First-principles data

[r2SCAN+rVV10] chalcopyrite AgInSe2 (I-42d, No. 122): maximum zone-center phonon frequency without the nonanalytic correction = 212 cm-1, position of the strongest IR band = 199 cm-1, strongest IR peak intensity normalized to the sum of all IR intensities = 39 %, maximum IR mode intensity = 235 km/mol per formula unit, volume-normalized sum of all IR mode intensities = 5.40 km/mol per Å³ [measured: highest zone-centre phonon 219 cm⁻¹ (single crystal, polarised far-infrared reflectivity at room temperature)]